First-principles data

AgSbS2 (silver antimony sulfide) (#62) by r2SCAN+rVV10 => volume per atom 23 Å³/atom [measured: AgSbS2 (C2/c): volume 23.17 Å³/atom (diffraction)]
C6H14CuN2O5 (#15) by r2SCAN+rVV10 => volume per atom 8 Å³/atom [measured: volume 8.56 Å³/atom (193 K, diffraction)]
In5AlP4As2 (#156) by HSE06 => volume per atom 26 Å³/atom
ZrV2N (#129) by PBEsol => volume per atom 13 Å³/atom